Computed values

compound  space group  case  functional  remark  result  experiment
monoclinic Ni3Sn4(001)/cubic SrTiO3(100)  -  -  r2SCAN+rVV10  this method failed a lab check: work of separation  work of separation 1.26 J/m²  -
Mg4ZnTa3N8 (magnesium zinc tantalum nitride)  R-3m  -  r2SCAN  -  permittivity at 633 nm (ε1) 6.5; permittivity at 633 nm (ε2) 1.5  -
CaInF6 (calcium indium fluoride)  Fm-3m  -  r2SCAN  -  density 2.78 g/cm³  -
chalcopyrite CdSiAs2  -  -  HSE06  -  formation energy -0.21 eV per atom  formation enthalpy = -74.5 kJ/mol
Hf2CP  P63/mmc  -  r2SCAN  -  permittivity at 633 nm (ε1) 9.4; permittivity at 633 nm (ε2) 14  -
ScB12  Fm-3m  B 1s core level  HSE06  -  binding energy from the Fermi level 187.14 eV  -
rhombohedral LiPb(10-11)/monoclinic As2Te3(201)  -  -  r2SCAN+rVV10  -  shortest distance across 2.64 Å; interface dipole -1.35 eV  -
intermetallic Zr2CoRhBi2  Pm  -  r2SCAN  -  nearest neighbours (Zr–Co) 2.65 Å; nearest neighbours (Co–Bi) 2.67 Å; nearest neighbours (Zr–Rh) 2.73 Å; nearest neighbours (Rh–Bi) 2.75 Å  -
YSc2N  R-3m  -  r2SCAN  -  electrons outside the atoms per formula unit 0.07  -
LaScO3/BaZr0.5Sn0.5O3 on BaZr0.5Sn0.5O3(001)  -  -  a dielectric-dependent hybrid + spin-orbit coupling  -  hole barrier from the first layer into the second 0.459 eV; theoretical first layer's gap 5.96 eV; theoretical second layer's gap 6.44 eV  -
ordered Mg0.5Cd0.5S  P3m1  p-type carriers  r2SCAN + spin-orbit coupling  -  Seebeck coefficient at 300 K (doping 1e+18 per cm³) 602 μV/K; Seebeck coefficient at 300 K (doping 1e+19 per cm³) 406 μV/K; Seebeck coefficient at 300 K (doping 1e+20 per cm³) 220 μV/K; Seebeck coefficient at 300 K (doping 1e+21 per cm³) 70 μV/K  -
intermetallic Cs2AgBi  Cmcm  -  r2SCAN+rVV10  -  electron density of states mass 0.25 m_e; effective density of conduction states at 300 K 3.1e+18 per cm³; distance to the next conduction band 0.15 eV; hole mass 2.7 m_e; hole density of states mass 4.1 m_e; effective density of valence states at 300 K 2.1e+20 per cm³  -
intermetallic Sc2RuPd  P4/mmm  -  r2SCAN  -  lowest optical phonon at the zone centre (negative if imaginary) 129.8 cm⁻¹  -
Ti5O9  P1  -  r2SCAN+U  -  density 4.25 g/cm³  Ti5O9 (triclinic, P-1): density = 4.31 g/cm³ (X-ray density)
La4SbTe7  P-4m2  -  r2SCAN  -  net magnetic moment 0.00 μB per atom  -
AgCu4S4 (silver copper sulfide)  P-3m1  -  AM05  -  density of states within about 0.2 eV of the Fermi level 0.249 states/eV per atom  -
Mn2SiO4  Pnma  (100) surface plane  r2SCAN+U  -  surface ionization energy 4.52 eV  -
intermetallic Ca3Mg2Au4  C2/m  -  r2SCAN  -  mean Bader charge (Ca) 1.42 e; mean Bader charge (Mg) 1.44 e; mean Bader charge (Au) -1.78 e  -
intermetallic LaPdGa  Pnma  -  r2SCAN  -  plasma energy 2.7 eV; root mean square Fermi speed 0.36 ×10⁶ m/s; coupling weighted logarithmic mean phonon energy 7.8 meV; coupling weighted root mean square phonon energy 10 meV; lambda times mean square phonon energy 62 meV²; phonon energy below which half of lambda lies 8.2 meV  -
Ca2NiCoN2 (calcium nickel cobalt nitride)  P42/mnm  -  r2SCAN  -  shear modulus 57 GPa; Young's modulus 147 GPa  -
Sr2SiO4  P21/m  -  PBEsol  -  mean electronic relative permittivity 3.167; long-wavelength refractive index (mean over directions) 1.780  Sr2SiO4 (phase not stated): refractive index = 1.758 (at 589 nm, greatest principal value)
MnCr2GeSe6  R3  -  r2SCAN  -  formation energy -0.60 eV per atom  -
junction between PbSnO3 and BiScO3, (001) orientation, at the in-plane lattice constant of PbSnO3  -  -  a dielectric-dependent hybrid + spin-orbit coupling  this method failed a lab check: barrier for electrons  electron barrier from the first layer into the second 0.560 eV  -
Mg3BN3  P4/mmm  -  r2SCAN  -  volume 10.7 Å³ per atom  Mg3BN3 (P63/mmc): volume = 12.46 Å³/atom (diffraction)